Computed values

r2SCAN+rVV10 run on intermetallic Cr2Ga (space group P-3m1, #164) finished: atomic volume = 13.4 Å³/atom
HSE06 hybrid DFT run on tantalum nitride (Ta4N3) (space group I4/mmm, #139), ε_[001] = +1.6%, uniaxial finished: atomic volume = 11.8 Å³/atom
SCAN+rVV10 run on magnesium molybdenum selenide (MgMoSe4) (space group C2/c, #15) finished: atomic volume = 24.6 Å³/atom
r2SCAN meta-GGA run on CaBi6O20P4 (space group P-1, #2) finished: atomic volume = 13.5 Å³/atom; vs measured: volume 13.41 Å³/atom (293 K, diffraction)
r2SCAN+rVV10 run on titanium copper phosphide (TiCu3P2) (space group P21/c, #14) finished: atomic volume = 13.7 Å³/atom
r2SCAN meta-GGA run on intermetallic Ta2Nb5 (space group C2/m, #12) finished: atomic volume = 18.0 Å³/atom
DFT-LDA run on cesium potassium gold chloride (Cs2K2AuCl3) (space group P4/mmm, #123) finished: atomic volume = 34.9 Å³/atom
r2SCAN+D3(BJ) run on ZrCaSi2O7 (space group C2, #5) finished: atomic volume = 12.3 Å³/atom; vs measured: volume 12.38 Å³/atom (diffraction)
r2SCAN+U+rVV10 run on rubidium manganese tin bromide (RbMnSn2Br8) (space group P-1, #2) finished: atomic volume = 32.6 Å³/atom
r2SCAN meta-GGA run on Mn3Al9Si (space group P63/mmc) finished: atomic volume = 14.3 Å³/atom
r2SCAN+rVV10 run on C28H18Cl6 (space group P-1) finished: atomic volume = 11.4 Å³/atom
HSE06 hybrid DFT run on indium cadmium arsenide (InCdAs2) (space group P2/m, #10) finished: atomic volume = 24.4 Å³/atom